Simulation summary

Q: What does PBE0 give for orthorhombic CdZnTe₂ (Pmc2₁) (+3% shear strain between [100] and [001])?
A: The calculated direct gap Eg,dir is 2.439 eV.

When CaSO4 (Cmcm) is measured, the bulk modulus is 54.9 GPa (295 K, Voigt-Reuss-Hill average of measured elastic constants).
Q: What does r2SCAN meta-GGA give for CaSO4 (Pmn21)?
A: The compression modulus is 61 GPa.

Q: What does r2SCAN+rVV10 give for P6/mmm SrAg5(10-10) on I4/mmm Bi2O2Se(112)?
A: The shortest interatomic distance across the interface is 2.48 Å.

Q: What does optPBE-vdW give for rhombohedral KHBr₂ (R3̄m) (remark: without LO-TO splitting)?
A: The highest Γ-point phonon frequency is 772 1/cm.

Task: estimate the r2SCAN meta-GGA result for orthorhombic KNaP₃ (Fmmm).
Answer: m*_DOS (electrons) 0.52 m₀, 300 K effective density of conduction-band states NC 9.4e+18 cm⁻³, CB1–CB2 separation 0.30 eV, hole effective mass mh* 0.60 m₀, DOS effective mass m*_DOS (holes) 0.98 m₀ and effective DOS Nv (T = 300 K) 2.4e+19 cm⁻³

Task: estimate the r2SCAN+rVV10 result for rhombohedral TlRuCl₆ (R3̄m).
Answer: mh (∥ ab) 1.3 m₀ and effective hole mass along the crystallographic c axis 4.1 m₀

Q: What does r2SCAN+rVV10 with HSE06 band edges give for a P-on-S substitution in rhombohedral HfS₂ (R3̄m)?
A: The N_unpaired (q = +3) is 0.00, the N_unpaired (q = +1) is 0.00, the N_unpaired (q = 0) is 1 and the N_unpaired (q = -1) is 0.00.

Task: estimate the r2SCAN meta-GGA result for orthorhombic Pb₃STe₂ (Immm).
Answer: directional harmonic mean hole mass ⟨1/mh*⟩⁻¹ 0.138 m₀